Within hybrid DFT (HSE06), B2NP (No. 156) is found to have a volume of 8.7 Å³ per atom.
Na2Pd3O4 (Immm) (-2% uniaxial strain along [001]) was studied in hybrid DFT (HSE06), where its volume equals 12.0 Å³ per atom.
Within PET-OMat-S+D3(BJ) (machine-learned potential), AlGa4N3As2 (No. 1) is found to have a volume of 15.0 Å³ per atom.
Within TM, Ag2CuAl (No. 99) is found to have a volume of 14.8 Å³ per atom.
Within DFT (r2SCAN), BaLuP2O8 (P-3m1) (+1% biaxial strain in the (0001) plane) is found to have a volume of 15.8 Å³ per atom.
InGa3Al2N6 (P3m1) was studied in DFT (r2SCAN), where its volume equals 11.7 Å³ per atom.
BAlN2 (No. 29) (-1.5% equibiaxial strain in (001)) was studied in TPSS, where its volume equals 7.8 Å³ per atom.
Tl3TaS4 (No. 217) was studied in r²SCAN-L, where its volume equals 29.3 Å³ per atom. Measurements on Tl3TaS4 (I-43m) find a volume of 28.20 Å³/atom (diffraction).
Zr4In2N (I41/amd) was studied in DFT (r2SCAN), where its volume equals 19.6 Å³ per atom.
Au2SiTe2Se (No. 44) was studied in r²SCAN+rVV10, where its volume equals 27.3 Å³ per atom.
ordered Co3Ge0.5Si0.5 (No. 123) was studied in DFT (r2SCAN), where its volume equals 11.0 Å³ per atom.
Within MACE-MPA-0 (machine-learned potential), ordered HfMo0.5W0.5O5 (No. 6) (+0.5% equibiaxial strain in (001)) is found to have a volume of 13.6 Å³ per atom.
Sr2YO3 (No. 71) was studied in DFT (r2SCAN), where its volume equals 15.8 Å³ per atom.
oxygen (O) (No. 63) (under an applied pressure of 6 GPa) was studied in rVV10, where its volume equals 9.8 Å³ per atom.
Within hybrid DFT (HSE06), Sr2NbO4 (I4/mmm) is found to have a volume of 14.5 Å³ per atom.
AcHBrCl (No. 160) was studied in r²SCAN+rVV10, where its volume equals 26.1 Å³ per atom.